Crystal; Symmetry; Case; Theory; Remark; Result; measured
Ca2Pd2Hg; Immm; -; DFT-r2SCAN; -; "energy above the hull (EAH) 0.0 meV/atom; cohesive energy (E_coh) 3.27 eV/atom; density of states at the Fermi energy 0.41 per eV per atom; band value of the electronic specific heat coefficient 4.80 mJ/(mol K²); volumetric mass density 7.28 g/cc; SOC-corrected formation energy -0.720 eV/atom"; -
CrRhPt; I4mm; -; DFT-r2SCAN; -; "energy above the hull (EAH) 33 meV/atom; cohesive energy (E_coh) 5.15 eV/atom; density of states at the Fermi energy 0.61 per eV per atom; band value of the electronic specific heat coefficient 4.32 mJ/(mol K²); volumetric mass density 13.86 g/cc; SOC-corrected formation energy -0.278 eV/atom"; -
Sc8C3O; R-3m; -; DFT-r2SCAN; -; "energy above the hull (EAH) 8 meV/atom; cohesive energy (E_coh) 5.82 eV/atom; density of states at the Fermi energy 0.49 per eV per atom; band value of the electronic specific heat coefficient 13.9 mJ/(mol K²); volumetric mass density 3.36 g/cc"; -
Ag3Te2Se; Immm; -; DFT-r2SCAN; -; "energy above the hull (EAH) 63 meV/atom; cohesive energy (E_coh) 2.64 eV/atom; density of states at the Fermi energy 0.54 per eV per atom; band value of the electronic specific heat coefficient 7.68 mJ/(mol K²); volumetric mass density 7.81 g/cc; SOC-corrected formation energy -0.031 eV/atom"; -
Ba2PdAu3Sb4; P-4m2; -; r2SCAN+rVV10; -; "energy above the hull (EAH) 39 meV/atom; cohesive energy (E_coh) 3.86 eV/atom; density of states at the Fermi energy 0.40 per eV per atom; band value of the electronic specific heat coefficient 9.5 mJ/(mol K²); volumetric mass density 9.39 g/cc; SOC-corrected formation energy -0.708 eV/atom"; -
La2Sn5; Cmmm; -; DFT-r2SCAN; -; "energy above the hull (EAH) 0.0 meV/atom; cohesive energy (E_coh) 4.09 eV/atom; density of states at the Fermi energy 0.37 per eV per atom; band value of the electronic specific heat coefficient 6.02 mJ/(mol K²); volumetric mass density 7.25 g/cc; SOC-corrected formation energy -0.643 eV/atom"; -
Ta4Nb3; P6/mmm; -; PBEsol+DMFT; -; electronic specific-heat coefficient γ 18.151 mJ/(mol K²); -
FeNi6Pt2; C2/m; -; DFT-r2SCAN; -; "energy above the hull (EAH) 58 meV/atom; cohesive energy (E_coh) 4.97 eV/atom; density of states at the Fermi energy 0.86 per eV per atom; band value of the electronic specific heat coefficient 18.36 mJ/(mol K²); volumetric mass density 12.39 g/cc; SOC-corrected formation energy -0.088 eV/atom"; -
AgRuO4; I41/a; -; DFT-r2SCAN; -; "heat capacity at constant volume (50 K) 37.2 J/(mol K); heat capacity at constant volume (100 K) 69.6 J/(mol K); heat capacity at constant volume (200 K) 102.0 J/(mol K); heat capacity at constant volume (298 K) 118.8 J/(mol K); heat capacity at constant volume (600 K) 138.6 J/(mol K); heat capacity at constant volume (1000 K) 145.2 J/(mol K)"; -
Pd2Ni6N; Fm-3m; (111) surface, 8.4 Å film; PBEsol+DMFT; -; electronic specific-heat coefficient γ 73.233 mJ/(mol K²); -
Ba2CuZn3; Fmmm; -; DFT-r2SCAN; -; "energy above the hull (EAH) 49 meV/atom; cohesive energy (E_coh) 2.21 eV/atom; density of states at the Fermi energy 0.59 per eV per atom; band value of the electronic specific heat coefficient 8.40 mJ/(mol K²); volumetric mass density 5.41 g/cc"; -
ZrZn; Pnma; -; DFT-r2SCAN; -; "energy above the hull (EAH) 48 meV/atom; cohesive energy (E_coh) 3.86 eV/atom; density of states at the Fermi energy 0.55 per eV per atom; band value of the electronic specific heat coefficient 2.60 mJ/(mol K²); volumetric mass density 6.98 g/cc"; -
Cu2NiSn; Pmmn; -; DFT-r2SCAN; -; "energy above the hull (EAH) 88 meV/atom; cohesive energy (E_coh) 3.95 eV/atom; density of states at the Fermi energy 0.39 per eV per atom; band value of the electronic specific heat coefficient 3.64 mJ/(mol K²); volumetric mass density 9.43 g/cc; SOC-corrected formation energy -0.018 eV/atom"; Cu2NiSn (alloy, Fm-3m): formation enthalpy = -56.39 kJ/mol (298 K, tin solution drop calorimetry)
BaNiP2O7; P-1; -; r2SCAN+U; -; "heat capacity at constant volume (50 K) 35 J/(mol K); heat capacity at constant volume (100 K) 82 J/(mol K); heat capacity at constant volume (200 K) 145 J/(mol K); heat capacity at constant volume (298 K) 183 J/(mol K); heat capacity at constant volume (600 K) 239 J/(mol K); heat capacity at constant volume (1000 K) 260 J/(mol K)"; -
AlCoB; P4/nmm; -; PBEsol+DMFT; -; electronic specific-heat coefficient γ 3.234 mJ/(mol K²); -
Zr2V2C3N; R-3m; on the lattice of Ti2V2C3N; PBEsol+DMFT; -; electronic specific-heat coefficient γ 8.504 mJ/(mol K²); -
Ag2ZnSnS4; I-42m; -; PET-OMAD-S (machine-learned potential); -; "min. optical phonon freq. at Γ (imag. as negative) 50.54 cm^-1; mean coefficient of linear thermal expansion at T = 300 K 4.955 ×10⁻⁶ K⁻¹; Grüneisen constant γ at 300 K 0.547; constant-pressure heat capacity (Cp) at 300 K 184.88 J/(mol K); 298.15 K entropy 290.40 J/(mol K)"; -
Ag2Zn3; I4/mmm; -; DFT-r2SCAN; -; "energy above the hull (EAH) 26 meV/atom; cohesive energy (E_coh) 2.05 eV/atom; density of states at the Fermi energy 0.21 per eV per atom; band value of the electronic specific heat coefficient 2.45 mJ/(mol K²); volumetric mass density 8.97 g/cc"; -
Mn2GeO4; Pbam; -; r2SCAN+U; -; "heat capacity at constant volume (50 K) 14.0 J/(mol K); heat capacity at constant volume (100 K) 50.4 J/(mol K); heat capacity at constant volume (200 K) 106.4 J/(mol K); heat capacity at constant volume (298 K) 135.1 J/(mol K); heat capacity at constant volume (600 K) 163.1 J/(mol K); heat capacity at constant volume (1000 K) 170.1 J/(mol K)"; -
amorphous W64Mo36; -; -; DFT-r2SCAN; "a learned potential made the glass; some cells are partly ordered"; "phonon entropy at 300 K 4.38 k_B per atom; zero-point vibrational energy 27.5 meV/atom"; -
beta-MgSO4; -; -; DFT-r2SCAN; -; "heat capacity at constant volume (50 K) 11.4 J/(mol K); heat capacity at constant volume (100 K) 36.6 J/(mol K); heat capacity at constant volume (200 K) 72.6 J/(mol K); heat capacity at constant volume (298 K) 94.2 J/(mol K); heat capacity at constant volume (600 K) 127.2 J/(mol K); heat capacity at constant volume (1000 K) 140.4 J/(mol K)"; MgSO4 (phase not stated): heat capacity = 96.27 J/(mol K) (298 K)
NaPu4O12; C2/m; -; DFT-r2SCAN; -; "energy above the hull (EAH) 108 meV/atom; cohesive energy (E_coh) 5.46 eV/atom; density of states at the Fermi energy 0.10 per eV per atom; band value of the electronic specific heat coefficient 3.7 mJ/(mol K²); volumetric mass density 7.23 g/cc; SOC-corrected formation energy -2.723 eV/atom"; -
NiPtSn2; P-3m1; -; DFT-r2SCAN; -; "energy above the hull (EAH) 0.0 meV/atom; cohesive energy (E_coh) 4.65 eV/atom; density of states at the Fermi energy 0.41 per eV per atom; band value of the electronic specific heat coefficient 3.84 mJ/(mol K²); volumetric mass density 10.95 g/cc; SOC-corrected formation energy -0.416 eV/atom"; -
Hf2ZrN4; Cmcm; -; r2SCAN, harmonic, at constant volume; -; lattice specific heat at 298 K in the harmonic approximation (r2SCAN) 132.3 J/(mol K); -